First-principles data

AsGaO4 in Cmmm, temperature: 300; Boltzmann equation in r2SCAN; mean lattice thermal conductivity at 300 K by the Boltzmann equation in r2SCAN: 30.34 W/(m K); lattice thermal conductivity in its worst direction at 300 K by the Boltzmann equation in r2SCAN: 13.09 W/(m K); ratio of the best direction's lattice thermal conductivity to the worst's at 300 K by the Boltzmann equation in r2SCAN: 3.14; mean width of the phonons, as a share of their frequency, at 300 K by the Boltzmann equation in r2SCAN: 1.19 %; share of the lattice thermal conductivity that is tunnelling between modes at 300 K by the Boltzmann equation in r2SCAN: 0.91 %
wurtzite MgTe in P63mc, strained +3% in shear between [11-20] and [1-100]; DFT (r2SCAN); theoretical band gap: 3.10 eV [expt.: unstrained MgTe (β, wurtzite, P63mc): band gap = 3.49 eV (direct)]
CuNi2Sc6 in Immm; DFT (r2SCAN); mean Bader charge (Sc): 1.10 e; mean Bader charge (Ni): -2.08 e; mean Bader charge (Cu): -2.47 e
PPt5Sn in P4/mmm; DFT (PBEsol); density of states within about 0.2 eV of the Fermi level: 0.359 states/eV per atom
HgCd3S4 in P-43m; r2SCAN+rVV10; mean Bader charge (Hg): 0.59 e; mean Bader charge (Cd): 0.93 e; mean Bader charge (S): -0.85 e
Sr2HgGe in Pm-3m; HSEsol; theoretical band gap: 0.00 eV
spinel Ni3Se4; DFT (r2SCAN); volume: 17.5 Å³ per atom [expt.: Ni3Se4 (C2/m): volume = 16.79 Å³/atom (diffraction)]
Pnma PdSi(011) on R-3m Bi2Se3(0001); r2SCAN+rVV10 with HSE06 band edges (remark: this method failed a lab check: a barrier's change between two metals on one substrate); hole barrier: 1.05 eV
CrNTi2 in R3m; DFT (r2SCAN); volume: 13.0 Å³ per atom
Cr2Eu2F11Fr in I4/mmm; r2SCAN+U; states at Fermi level with spin-orbit coupling: 1.11 per eV per atom
AgAlCuY in F-43m; DFT (r2SCAN); mean Bader basin volume (Y): 14.6 Å³; mean Bader basin volume (Cu): 19.1 Å³; mean Bader basin volume (Ag): 22.9 Å³; mean Bader basin volume (Al): 16.2 Å³
CsS3SnTl in P-1; r2SCAN+rVV10; hole mass (at 14° from a): 1.0 m_e; hole mass (at 18° from [10−1]): 2.3 m_e; hole mass (at 15° from the normal to the ac plane): 2.3 m_e
rock-salt EuS in Fm-3m; r2SCAN+rVV10; formation energy: -2.49 eV per atom [expt.: formation enthalpy = -106.7 kcal/mol (298 K)]
F6Na2Pt in P321, hole-type charge carriers; HSE06+SOC (remark: The holes are so heavy that they may hop rather than move in bands, which the calculation assumes); Seebeck coefficient at 600 K (doping 1e+18 per cm³): 811 μV/K; Seebeck coefficient at 600 K (doping 1e+19 per cm³): 612 μV/K; Seebeck coefficient at 600 K (doping 1e+20 per cm³): 413 μV/K; Seebeck coefficient at 600 K (doping 1e+21 per cm³): 209 μV/K
Co3RuSi8 in Fmmm, neutral antisite ruthenium on the silicon sublattice (Ru_{Si}), 24-atom cell, μ_i = μ_i(pure element); r2SCAN+rVV10 (remark: doubtful: it includes the strain energy of another functional's geometry); formation energy: 0.71 eV
Zn5Se2Te3 in Imm2, (100) surface, 4.2 Å film; DFT (PBEsol); surface ionization energy: 5.54 eV
Sc2CS in R3m; hybrid DFT (HSE06); theoretical smallest direct gap: 1.386 eV
Cr2F6Sr in C2/m, for T = 300 K; r2SCAN+U; frequency below which heat is carried in 100 nm grains (50%): 55 cm-1; frequency below which heat is carried in 100 nm grains (90%): 254 cm-1
olivine-type Mg2S4Si, lithium-for-magnesium substitution (Li_{Mg}), 4c site (0.23, 0.25, 0.49), most favorable growth conditions for this defect; r2SCAN with HSE06 band edges; formation energy with Fermi level at valence band top (charge +1): 0.69 eV; formation energy with Fermi level at valence band top (charge 0): 1.09 eV; formation energy with Fermi level at valence band top (charge -1): 1.78 eV
Br6MgZn2 in C2/c; r2SCAN+rVV10; field gradient Vzz (Mg): -0.28 ×10²¹ V/m²; field gradient's asymmetry (Mg): 0.94; quadrupole coupling size (Mg): 1.34 MHz; highest NQR line (Mg): 0.359 MHz; field gradient Vzz (Zn): 2.14 ×10²¹ V/m²; field gradient's asymmetry (Zn): 0.18
Pna21 BeSiN2(100) on I41/amd ZrSiO4(110); r2SCAN+rVV10; work of separation: 0.858 J/m²; shortest distance across: 1.78 Å; interface dipole: 1.83 eV
NbCo in P63/mmc, (10-10) surface, 4.3 Å film; DFT (PBEsol); mean distance to the nearest neighbour: 2.459 Å; distance between the film's outermost nuclei: 2.934 Å; shortest distance between two atoms: 2.290 Å
C10H12N2O8S2 in P-1, biaxially strained by -2% in the (001) plane; PET-OMat-S+D3(BJ) (machine-learned potential); volume: 10.2 Å³ per atom [expt.: unstrained C10H12N2O8S2 (P-1): volume = 10.53 Å³/atom (diffraction)]
F5KRbSb in Cmcm; r2SCAN+rVV10 shifted to the HSE06 gap; refractive index at 589 nm (along a): 1.61; refractive index at 589 nm (along b): 1.55; refractive index at 589 nm (along c): 1.61